First-principles data

rev-vdW-DF2 gives MnTe2 (Fd-3m) a volume of 25.6 Å³ per atom. In experiments on MnTe2 (Pa-3), the volume is 27.89 Å³/atom (diffraction).
r²SCAN+rVV10 gives AsP (C2/m) an exfoliation energy of 11.2 meV/Å², an exfoliation energy of 64 meV/atom, an exfoliation energy without relaxing the layer of 27.8 meV/Å² and an exfoliation energy from a better stacking of 11.7 meV/Å².
PET-MAD-S 1.6 (machine-learned potential) gives Cd7Se3Te4 (R3m) a lowest optical phonon at the zone centre (negative if imaginary) of 14.93 cm⁻¹.
HSE06 gives Bi2NiO6 (P42/mnm) a volume of 12.4 Å³ per atom.
r²SCAN predicts that Sr2MgAg (P4/mmm) has a states at the Fermi level per eV per atom of its element (Sr 4d) of 1.10 and a states at the Fermi level per eV per atom of its element (Ag 4d) of 0.033.
HSE06+BSE predicts that ZrO2 (C2/m) (on the lattice of SnO2) has a binding energy of the lowest direct exciton of 0.793 eV, an energy of the lowest bright exciton of 5.288 eV and a refractive index at 589 nm with excitons of 2.057. In the lab, unstrained ZrO2 (cubic, Fm-3m) shows a refractive index of 2.15 (gemstone cubic zirconia).
r²SCAN+rVV10 predicts that C14H16N4S2Si (P-1) has an electrons per atom (filled shells, N 2p) of 3.4, a band centre from the valence band top (filled shells, N 2p) of -6.58 eV, an electrons per atom (filled shells, H 1s) of 0.7, a band centre from the valence band top (filled shells, H 1s) of -6.50 eV, an electrons per atom (filled shells, Si 3p) of 1.6 and a band centre from the valence band top (filled shells, Si 3p) of -5.51 eV.
GAM gives InGa3AlSb5 (R3m) a lowest optical phonon at the zone centre (negative if imaginary) of 29.98 cm⁻¹.
r²SCAN predicts that AgSn2(PO4)3 (R-3) has a mean Bader basin volume (Ag) of 21.4 Å³, a mean Bader basin volume (Sn) of 9.4 Å³, a mean Bader basin volume (P) of 2.7 Å³ and a mean Bader basin volume (O) of 15.7 Å³.
r²SCAN gives YCu3Al2 (P6/mmm) a states at the Fermi level per eV per atom of its element (Y 4d) of 0.90, a states at the Fermi level per eV per atom of its element (Cu 3d) of 0.11 and a states at the Fermi level per eV per atom of its element (Al 3p) of 0.42.
r²SCAN gives Ti4FeN2 (Cmcm) a plasma frequency of 2.97 eV, a rms Fermi velocity of 3.01 ×10⁵ m/s, a resistivity times mean free path of 17.7 ×10⁻¹⁶ Ω m², a lowest plasma frequency of 2.46 eV, a highest plasma frequency of 3.61 eV and a resistivity times mean free path along best axis of 12.3 ×10⁻¹⁶ Ω m².
r²SCAN+rVV10 gives hexagonal LaBr3 (P63/m) (at 300 K) a median free path (heat carriers) of 11 nm, a median speed (heat carriers) of 1.7 km/s and a median lifetime (heat carriers) of 5.5 ps.
r²SCAN predicts that Li2CdSiS4(100) surface (I-4) (thickness t = 5.6 Å) has a surface electron affinity of 2.77 eV.
r²SCAN+rVV10 and r²SCAN gives SrZrSe3 (Pnma) a strongest infrared line of 120 cm-1, a strongest infrared line's intensity of 862 km/mol, a total infrared intensity of 2118 km/mol and a highest polar longitudinal frequency of 276 cm-1.
r²SCAN+rVV10 gives Tl3Nd2TbTe6 (C2/m) an electron mass (along a) of 0.40 m_e, an electron mass (along b) of 0.43 m_e and an electron mass (normal to the ab plane) of 3.8 m_e.
r²SCAN gives Sr4Bi6O19 (I23) a powder d of 0.26 pm/V, a largest d with pump and harmonic polarised alike of 0.36 pm/V, a refractive index of 2.113 and a Miller ratio of 0.006 pm/V.
r²SCAN+U predicts that AlVMoO6 (P42nm) (T/K = 600) has a cubic forces at classical thermal displacements percent of harmonic of 19, a four phonon percent of heat carrying phonons scattering of 17 and a tunnelling percent of conductivity of 33.
r²SCAN predicts that ordered Hf0.5Zr0.5C (P4/mmm) has a rms displacement along one axis at 298 K (Hf) of 0.047 Å, a rms displacement along one axis at 298 K (Zr) of 0.047 Å and a rms displacement along one axis at 298 K (C) of 0.059 Å.
r²SCAN gives RbTlW2O8 (P-3m1) an energy above hull of 59 meV/atom, a cohesive energy of 5.44 eV/atom, a density of 5.55 g/cm³ and a formation energy with spin-orbit coupling of -1.966 eV/atom.
r²SCAN+U gives CaNiP2O7 (P-1) a percent change of axes for 1 percent of volume (a) of 0.40, a percent change of axes for 1 percent of volume (b) of 0.32 and a percent change of axes for 1 percent of volume (c) of 0.25.
r²SCAN gives NbWSi (Pnma) a formation energy of -0.44 eV per atom.
r²SCAN predicts that LuPt8(211) surface (I4/mmm) has a surface energy of 1.88 J/m².
HSE06 gives antifluorite Mg2Ge (Fm-3m) a formation energy of -0.32 eV per atom. In the lab, it shows a formation enthalpy of -115 kJ/mol (CaF2 type (C1), 298 K).
r²SCAN, from the optical spectrum gives Sc2HfS4 (C2/m) a plasma energy of the free electrons of 4.28 eV.
r²SCAN+U predicts that Mg(VO)2(PO4)2·4H2O (I4/m) has a hole mass (in the ab plane) of 4.9 m_e and a hole mass (along c) of 38 m_e.
optPBE-vdW predicts that ZrTa2C (Cmmm) (+2% biaxial strain parallel to (001), zero out-of-plane strain) has a calculated band gap of 0.00 eV.
r²SCAN+rVV10 predicts that NaUBr4 (C2/m) has an electron mass (along b) of 0.68 m_e, an electron mass (at 3° from a) of 1.1 m_e and an electron mass (at 3° from the normal to the ab plane) of 18 m_e.
PBEsol gives Hf6PtAl2 (P-62m) (-1% (11-20) biaxial strain) a volume of 19.5 Å³ per atom.
r²SCAN predicts that vacancy-assisted diffusion of substitutional Nb on Hf sites in polar orthorhombic HfO2 (triply negative) (remark: The r2SCAN search in the smaller supercell gave a path whose top lies 0.3 eV above this path's highest saddle in that same cell) has a migration barrier (along [0 0 1]) of 2.63 eV, a top of the highest hop in which the guest moves of 2.63 eV, a upper bound on the migration barrier (within the (0 1 0) plane) of 2.87 eV and a upper bound on the migration barrier (in all three dimensions) of 4.51 eV.
rVV10 gives SnCd4Se4Te (R3m) a lowest optical phonon at the zone centre (negative if imaginary) of 34.16 cm⁻¹.
r²SCAN+rVV10 predicts that ordered Mg0.5Cd0.5Se (R3m) has a rms displacement at 298 K (Mg, c) of 0.132 Å, a rms displacement at 298 K (Mg, perpendicular to c) of 0.132 Å, a rms displacement at 298 K (Cd, c) of 0.142 Å, a rms displacement at 298 K (Cd, perpendicular to c) of 0.147 Å, a rms displacement at 298 K (Se, c) of 0.124 Å and a rms displacement at 298 K (Se, perpendicular to c) of 0.127 Å.
r²SCAN gives BaCaAg3 (Cmcm) a permittivity at 633 nm (ε1) of -9.0 and a permittivity at 633 nm (ε2) of 9.3.